Crystal & Space group & Case & Theory & Remark & Result & measured \\
\hline
Ga2VBr2Cl6 & P-3 & - & r2SCAN+U+rVV10 & - & total magnetic moment per atom 0.00 Bohr magnetons per atom & - \\
Ni3Mn2Nb(PO4)6 & P1 & - & r2SCAN+U & - & me* (7° from [001]) 1.6 m₀; electron effective mass along a direction 12° from [100] 2.5 m₀; electron effective mass m* along a direction tilted 14° from the reciprocal axis b* 4.5 m₀ & - \\
ZnZrF6 & R-3 & - & DFT (r2SCAN) & - & mean Bader basin volume V_Bader of Zn 8.4 Å3; mean Bader basin volume V_Bader of Zr 9.9 Å3; mean Bader basin volume V_Bader of F 15.9 Å3 & - \\
PtCuZn & P3m1 & - & DFT (r2SCAN) & - & free-carrier plasma energy without interband screening 6.74 eV; lowest bare plasma energy over all polarisations 5.62 eV; lowest bulk plasmon energy 14.27 eV; plasmonic quality factor −ε1/ε2 at 633 nm 0.41; solar absorptance at zero transmittance 36 %; T_vis of a 10 nm film 28 % & - \\
MgSn2Se4 & C2/m & - & r2SCAN+rVV10 & - & Pugh ratio (K/G) 1.71; longitudinal sound velocity 3.77 km s⁻¹; shear sound velocity 2.16 km s⁻¹; average speed of sound 2.40 km s⁻¹; θ_Debye 244 K; minimum lattice thermal conductivity κ_min 0.53 W/(m·K) & - \\
Sn3SeTe2 & P-3m1 & - & MACE-MPA-0 (machine-learned potential) & - & volume 30.9 Å3/atom & - \\
YIn4N5 & I-4m2 & - & DFT (PBEsol) & - & density of states N(E) averaged over approximately EF ± 0.2 eV 0.039 states/eV per atom & - \\
Bi4In2S9 & P-3c1 & hydrogen at an interstitial site, optimal growth conditions for forming the defect & r2SCAN+rVV10 with HSE06 band edges & - & charge-state +1 formation energy (EF at the VB maximum) 0.19 eV; charge-state -1 formation energy (EF at the VB maximum) 2.25 eV & - \\
K3LuIr2O9 & P6_3/mmc & - & DFT (r2SCAN) & - & magnitude of the spin contribution to the iridium magnetic moment in the presence of SOC 0.87 μ_B & - \\
BaAu4Ga2Al & R-3m & - & DFT (r2SCAN) & - & real part of the dielectric constant at a wavelength of 633 nm -6.1; Im(ε) at 633 nm 21 & - \\
ZrCu2Al5 & I4/mmm & - & DFT (r2SCAN) & - & total magnetic moment per atom 0.00 Bohr magnetons per atom & - \\
Au3Sb2 & Ibam & - & SCAN+rVV10 & doubtful: it includes the strain energy of another functional's geometry & ΔEf -0.06 eV per atom & - \\
Nb3Fe8Ga & R3m & - & DFT (r2SCAN) & - & total magnetic moment per atom 1.33 Bohr magnetons per atom & - \\
Ba4Hf3O10 & I4/mmm & - & DFT (PBEsol) & doubtful & directional harmonic mean hole mass ⟨1/mh*⟩⁻¹ 1.411 m₀ & - \\
Cs2KTlBi2 & Ibam & - & r2SCAN+rVV10 & - & unsigned quadrupole coupling constant (QCC) of Bi 762 MHz; highest nuclear quadrupole resonance frequency of bismuth 127 MHz & - \\
Sr2Pd3O8 & C2/m & at T = 300 K & DFT (r2SCAN) & - & lattice thermal conductivity κL 12 W/(m·K); lattice contribution to thermal conductivity in the isotopically pure limit 13 W/(m·K); κL at 100 nm grain size 6.9 W/(m·K); lattice thermal diffusivity αL 5.4 mm²/s; heat capacity at constant volume (Cv) 2.30 MJ/(m³ K); heat-capacity-weighted anharmonic linewidth (% of frequency) 0.78 & - \\
antifluorite Li2O & - & - & r2SCAN+rVV10 & - & volume 7.9 Å3/atom & volume 8.26 Å³/atom (diffraction) \\
CrFeCoRu & Pmm2 & (2,2) superlattice & DFT (PBEsol) & doubtful & average distance between Co and its 12 nearest neighbours 2.514 Å & - \\
BaRhSi2 & Cmcm & - & DFT (r2SCAN) & - & volume 21.7 Å3/atom & - \\
ordered Mg0.8Hg0.2S & R3m & - & DFT (r2SCAN) & signs depend on the cell's orientation & ionic Pockels tensor component r22^ion -2.75 pm/V; ionic Pockels tensor component r51^ion -1.35 pm/V; ionic Pockels tensor component r13^ion -0.89 pm/V; ionic Pockels tensor component r33^ion -0.58 pm/V & - \\
Zn35MoO36 & P3m1 & - & DFT (r2SCAN) & - & ΔEf -1.60 eV per atom & - \\
Cs2AgPdO4 & Amm2 & - & r2SCAN shifted to the HSE06 gap & - & refractive index in the long-wavelength limit 2.13; ε∞ 4.55; long-wavelength Δn 0.961; birefringence at a wavelength of 589 nm 1.475; photon energy hν at the 1 per micron onset of direct absorption 1.66 eV; computed E_onset − Eg 0.11 eV & - \\
Na2PbGe2Te4 & C2/m & - & DFT (PBEsol) & - & directional harmonic mean hole mass ⟨1/mh*⟩⁻¹ 0.152 m₀ & - \\
Y2Te3 & R-3m & Mg on Y's site, in the growth that favours it most & r2SCAN+rVV10 with HSE06 band edges & - & charge-state +1 formation energy (EF at the VB maximum) 1.94 eV; charge-state 0 formation energy (EF at the VB maximum) 1.40 eV; charge-state -1 formation energy (EF at the VB maximum) 1.45 eV & - \\
ZrSi2(111) (C49 structure) with an In(101) overlayer & - & - & r2SCAN+rVV10 & - & reversible work per unit area to separate the interface into two free surfaces 1.16 J/m2; adhesion work (no more than twice the surface energy of the metal) 1.03 J/m2; angle of contact 0 degrees; film–substrate separation 1.87 Å & - \\
Zr8NS2 & C2/m & - & DFT (r2SCAN) & - & Vzz(N) 0.84 ×10²¹ V/m²; EFG asymmetry (N) 0.24; unsigned quadrupole coupling constant (QCC) of N 0.417 MHz; highest nuclear quadrupole resonance frequency of nitrogen 0.338 MHz; Vzz(S) -2.81 ×10²¹ V/m²; EFG asymmetry (S) 0.96 & - \\
LaNiAg & Cmcm & - & DFT (r2SCAN) & - & phonon energy at which the cumulative resistivity at 77 K reaches 50% of its total 9.8 meV & - \\
BaMgF4 & Cmc2_1 & electrons & HSE06 + spin-orbit coupling & - & S at carrier concentration 1e+18 cm⁻³ and T = 300 K -411 μV K⁻¹; S at carrier concentration 1e+19 cm⁻³ and T = 300 K -220 μV K⁻¹; S at carrier concentration 1e+20 cm⁻³ and T = 300 K -72 μV K⁻¹ & - \\
Li7Sn2 & Cmmm & - & DFT (r2SCAN) & - & bulk modulus K 29 GPa & - \\
Ni3Si & Pm-3m & - & DFT (LDA) & - & density of states N(E) averaged over approximately EF ± 0.4 eV 0.628 states/eV per atom & - \\
Sr2CuSn3 & Fmmm & - & DFT (r2SCAN) & - & real part of the dielectric constant at a wavelength of 633 nm 5.7; Im(ε) at 633 nm 24 & - \\
Ba3CaSe4 & Cmmm & holes & r2SCAN + spin-orbit coupling & - & maximum S²σ/τ at 300 K for abs(S) ≥ 100 μV/K 9.3 ×10¹⁰ W/(m K² s) & - \\